Computed values

BaB2GeO6 (R-3), -1.5% uniaxial strain along [0001] by r²SCAN → unit-cell edge length a 4.869 Å, lattice constant c 17.01 Å, D_calc 4.673 g/cm3, mean nearest-neighbour (NN) spacing 1.559 Å, minimum distance from B to its nearest neighbors 1.376 Å, first-shell B bond distance (max.) 1.376 Å
Ba2WO5 (Pnma), Er substituting for Ba (site 1 of 2), 1 in 8 by PBEsol → unit-cell edge length a 7.378 Å, unit-cell edge length b 5.667 Å, lattice constant c 11.21 Å, doped-site bond distance d_avg, averaged over the 10 nearest neighbours 2.757 Å, volume change per atom -2.210 %
fluorite CdF2 (Fm-3m) by HSE06 → unit-cell edge length a 5.418 Å [experiment: a = 5.39 Å (cF12)]
Ta2Se (P4/nmm) by r2SCAN+D3(BJ) → unit-cell edge length a 3.364 Å, lattice constant c 9.903 Å, D_calc 13.06 g/cm3, mean nearest-neighbour (NN) spacing 2.717 Å [experiment: a = 3.375, c = 9.832 Å]
LuO2 (C2/m) by r²SCAN → unit-cell edge length a 6.762 Å, unit-cell edge length b 3.577 Å, lattice constant c 6.035 Å, D_calc 9.466 g/cm3, mean nearest-neighbour (NN) spacing 1.958 Å, cell angle beta (conventional cell) 95.77 °
TiNbMoGa (P4mm), Ge substitutional on Ga, 1 in every 8 substituted by r²SCAN → unit-cell edge length a 3.282 Å, lattice constant c 5.991 Å, doped-site bond distance d_avg, averaged over the 14 nearest neighbours 2.957 Å, volume change per atom -0.098 %
Cd3Hg2S5 (I-4m2) by r²SCAN → unit-cell edge length a 4.177 Å, lattice constant c 29.39 Å, D_calc 5.820 g/cm3, mean nearest-neighbour (NN) spacing 2.549 Å
ordered GeSe0.5Te0.5 (R3m) by rev-vdW-DF2 → unit-cell edge length a 3.985 Å, lattice constant c 23.34 Å, D_calc 5.459 g/cm3, mean nearest-neighbour (NN) spacing 2.717 Å, minimum distance from Te to its nearest neighbors 2.792 Å, first-shell Te bond distance (max.) 2.792 Å
CsBiGeS4 (P21/c) by HSE06+D3 → unit-cell edge length a 6.457 Å, unit-cell edge length b 6.742 Å, lattice constant c 18.725 Å, beta 111.24 °
Ir3Si2 (P-3m1) by r²SCAN → unit-cell edge length a 3.985 Å, lattice constant c 5.155 Å, D_calc 14.82 g/cm3, mean nearest-neighbour (NN) spacing 2.415 Å, minimum distance from Si to its nearest neighbors 2.386 Å, first-shell Si bond distance (max.) 2.739 Å [experiment: Ir3Si2 (hexagonal, P63/mmc): density = 15.22 g/cm³]
MnPd6In (P4/mmm) by r²SCAN → unit-cell edge length a 3.944 Å, lattice constant c 7.920 Å
CuFeBi (P4/nmm), +0.8% uniaxial strain along [001] by PBEsol → unit-cell edge length a 3.918 Å, lattice constant c 6.588 Å, D_calc 10.78 g/cm3, mean nearest-neighbour (NN) spacing 2.619 Å, minimum distance from Cu to its nearest neighbors 2.524 Å, first-shell Cu bond distance (max.) 2.945 Å